DFT results

Formula, Symmetry, System, Functional, Remark, Calculated bandgap energy [eV], expt.
BiAg5F8, "I-4m2, tetragonal", -, HSE06, -, 3.1, -
GeBiSe3, "R-3, rhombohedral", -, HSE06+D3, doubtful: two programs disagree under rev-vdW-DF2, 1.1, -
MoCaSr2O6, "Pmmn, orthorhombic", -, r2SCAN, -, 2.4, "MoCaSr2O6 (P21/c): optical gap 2.7 eV (at room temperature, from the onset of optical absorption)"
AgBa2LiP2, "P-6m2, hexagonal", -, LC-ωPBE, -, 5.4, -
Ni2Ca2Si, "Fdd2, orthorhombic", -, HSE06, -, 0.0, -
Mo2MnFe3, P63/mmc, -, r2SCAN, -, 0.0, -
RhCo5Ti6, "Immm, orthorhombic", -, r2SCAN, -, 0.0, -
SrPuRuO6, P-31c, -, HSE06, -, 2.3, -
AgTeF6, "Fm-3m, cubic", -, vdW-DF-cx, -, 0.0, -
Ga2Ni3Mn, "P-3m1, trigonal", -, HSE12, -, 0.0, -
body-centered cubic sulphur hexafluoride, -, 8 GPa, LDA, -, 6.5, -
SrI2 (strontium iodide), "P-62m, hexagonal", -, r2SCAN, -, 3.6, -
praseodymium zirconate pyrochlore, -, -, HSE06, 4f levels left out, 5.3, -
Cu3AsTe4, Pmn21, -, r2SCAN, -, 0.0, -
V4YLa3O16, "C222, orthorhombic", -, HSE06, -, 4.6, -
Hg2Li2TeO6, "C2/m, monoclinic", -, HSE06, -, 3.3, -